First-principles data

Q: What does DFT-r2SCAN give for hexagonal AlBaSi (space group P-6m2, No. 187)?
A: The r2SCAN square-wire resistivity ρ (w = 8 nm, T = 300 K) is 71.7 micro-ohm cm.

Q: What does DFT-PBEsol give for zincblende gallium arsenide (space group F-43m, No. 216) (+3% biaxial strain parallel to (111))?
A: The volume per atom is 24.1 Å^3/atom.
In the lab, unstrained GaAs (F-43m) shows a volume of 22.59 Å³/atom (diffraction).

Q: What does DFT-PBEsol give for hexagonal Al3Sc3Ge2Si (space group P-62m, No. 189)?
A: The ρ is 4.18 g cm⁻³ and the DOS at E_F is 0.40 per eV per atom.

Task: estimate the DFT-r2SCAN result for rhombohedral lutetium oxychloride (space group R-3m, No. 166).
Answer: ρ 6.65 g cm⁻³, energy relative to the most stable decomposition products -94 meV atom⁻¹ and cohesive energy (E_coh) 6.21 eV per atom

Task: estimate the r²SCAN+rVV10 result for CsTlPb2F6 (space group R3).
Answer: ρ 7.06 g cm⁻³, energy relative to the most stable decomposition products 28 meV atom⁻¹ and cohesive energy (E_coh) 3.97 eV per atom

Task: estimate the r²SCAN+rVV10 result for orthorhombic Co3Cs2Se4 (space group Ibam, No. 72).
Answer: magnetization M 0.00 μ_B/atom

Task: estimate the optB86b-vdW result for orthorhombic TiOI2 (space group Imm2, No. 44).
Answer: ρ 5.07 g cm⁻³ and energy relative to the most stable decomposition products 114 meV atom⁻¹

Q: What does DFT-PBE give for trigonal silicon carbide (space group P3m1, No. 156)?
A: The total energy per atom referenced to the zinc-blende (B3) structure is 0.38 meV atom⁻¹.

Q: What does DFT-r2SCAN give for orthorhombic Al2Ra3Ge2 (space group Immm, No. 71)?
A: The magnetization M is 0.00 μ_B/atom.

Task: estimate the DFT-PBEsol result for tetragonal Ru2LaSi2 (space group I4/mmm, No. 139).
Answer: ρ_ab (phonon-limited, 300 K) 24.54 micro-ohm cm, phonon contribution to the c-axis resistivity at 300 K 8.829 micro-ohm cm, EPC constant λ 0.246 and mean free path l_e of conduction electrons at 300 K 10.45 nm

Task: estimate the r²SCAN+rVV10 result for trigonal Pb2TlTe4 (space group P-3m1, No. 164) (ISPIN = 1).
Answer: ρ 7.89 g cm⁻³, cohesive energy (E_coh) 2.98 eV per atom and DOS at E_F 0.029 per eV per atom

Task: estimate the DFT-r2SCAN result for trirutile lithium hexafluorotitanate.
Answer: static dielectric constant κ 8.5

Task: estimate the PBE+D3(BJ) result for monoclinic ordered W0.5Mo0.5SSe (space group Pm, No. 6) (+4.5% [100] uniaxial strain, lateral dimensions fixed).
Answer: softest optical mode frequency at q = 0 (negative if unstable) 113.5 cm-1, orientationally averaged electronic relative permittivity ε_r,∞ 13.48 and n_avg (long-wavelength limit, mean over directions) 3.672

Task: estimate the DFT-r2SCAN result for triclinic Na3B7O12 (space group P-1, No. 2).
Answer: ρ 2.40 g cm⁻³, energy relative to the most stable decomposition products -6 meV atom⁻¹ and cohesive energy (E_coh) 6.21 eV per atom
Experiment gives (Na2O)0.30(B2O3)0.70 (alloy, amorphous) a density of 2.34 g/cm³ (annealed glass, batch composition, Archimedes in kerosene).

Q: What does DFT-PBE give for monoclinic rubidium orthoborate (space group P21/m, No. 11) (ISPIN = 1)?
A: The ρ is 3.52 g cm⁻³ and the cohesive energy (E_coh) is 4.39 eV per atom.

Task: estimate the r²SCAN+rVV10 result for WOSeCl6 (space group C2).
Answer: ρ 3.61 g cm⁻³, energy relative to the most stable decomposition products 47 meV atom⁻¹ and cohesive energy (E_coh) 3.48 eV per atom